DFT results

compound & space group & case & method & remark & result & experimental value \\
\hline
Tl3SbS3 & R3m & - & r²SCAN+rVV10 & - & static dielectric constant κ 21.8 & - \\
BaBr3 & P-1 & - & r²SCAN+rVV10 & - & ρ_calc 4.47 g/cc; cohesive energy 3.51 eV/atom & - \\
InTe & P63/mmc & - & HSE06 & - & atomic volume 38.6 Å³/atom & InTe (Fm-3m): volume = 29.22 Å³/atom (diffraction) \\
RhSn & P6_3/mmc & - & PBEsol & - & E_f -0.46 eV/atom & - \\
α-Pt2Si & - & +1.5% biaxial strain in the (001) plane & revPBE & - & lowest optical phonon frequency at Γ (imaginary shown as negative) 131.9 cm^-1 & - \\
KAgHg(CN)3 & C2/m & - & r²SCAN+rVV10 & - & ρ_calc 4.23 g/cc; energy relative to the most stable decomposition products 344 meV atom⁻¹; cohesive energy 4.55 eV/atom & - \\
CrVF5 & C2/c & - & r²SCAN+rVV10 & - & E_f -3.04 eV/atom & - \\
monoclinic Li2CO3 & - & - & r²SCAN+D4 & - & ρ_calc 2.15 g/cc; energy relative to the most stable decomposition products -234 meV atom⁻¹ & density = 2.11 g/cm³ (monoclinic) \\
InAlNSb & R3m & - & r²SCAN & doubtful & mean carrier speed at the Fermi energy 5.258 10⁵ m/s & - \\
V2F5 & P2_1/c & - & r²SCAN+U & - & atomic volume 12.1 Å³/atom & - \\
RbFe2Te3 & Cmcm & - & r²SCAN+rVV10 & - & shear modulus 10 GPa; Young's modulus of elasticity 26 GPa & - \\
YMnSbO & P4/nmm & - & r²SCAN+rVV10 & - & E_f -1.97 eV/atom & - \\
Ba3Hf2GeO9 & P-3m1 & - & r²SCAN & - & ρ_calc 8.04 g/cc; energy relative to the most stable decomposition products 31 meV atom⁻¹; cohesive energy 6.46 eV/atom & - \\
Hf2TaGe2 & P4/mbm & element: Ge & a learned potential, harmonic, on a structure that the potential relaxed and DFT didn't & - & lowest Γ-point optical phonon frequency from a machine-learned potential (negative if imaginary) 90 cm^-1; ω_max(Γ) (MLIP, no LO-TO splitting) 273 cm^-1; lowest phonon frequency at cell-doubling wavevectors from a machine-learning potential (negative if imaginary) 65 cm^-1; frequency of the most unstable phonon mode with a machine-learned interatomic potential (negative, or 0 if all modes are stable) 0 cm^-1; MLIP maximum phonon frequency 278 cm^-1; mean phonon frequency ⟨ω⟩ (MLIP) 162 cm^-1 & - \\
Co2S & Fm-3m & - & PBE & - & maximum local magnetic moment 0.14 μB; magnetic polarization J 0.09 T; magnitude of the spin polarization at the Fermi level 62 %; ferromagnetic stabilization energy relative to the lowest competing magnetic order 1 meV per magnetic atom & - \\
CsZnBr3 & Pm-3m & - & r²SCAN+rVV10 & - & E_f -1.41 eV/atom & - \\